Computed values

formula  space group  method  remark  result  lab value
Ge2 Mn6 Sn4 Y1  P6/mmm  PBE  -  electronic density of states near the Fermi level (within about 0.4 eV) 0.572 states/eV per atom; spin polarisation near the Fermi level -13.10 %; highest spin moment of any atom 2.224 Bohr magnetons  ordered moment = 2.19 μB (hexagonal, Ge on 2c, single crystal, for Mn, 1.5 K, single-crystal neutron diffraction)
Be7 Mg1  P-6m2  PBEsol  doubtful  electronic density of states near the Fermi level (within about 0.4 eV) 0.098 states/eV per atom  -
C1 N1 Ti2  P4/mmm  PBE  -  electronic density of states near the Fermi level (within about 0.4 eV) 0.309 states/eV per atom  -
Ag1 Rh3  Pm-3m  LDA  doubtful  electronic density of states near the Fermi level (within about 0.4 eV) 1.561 states/eV per atom; highest spin moment of any atom 0.000 Bohr magnetons  -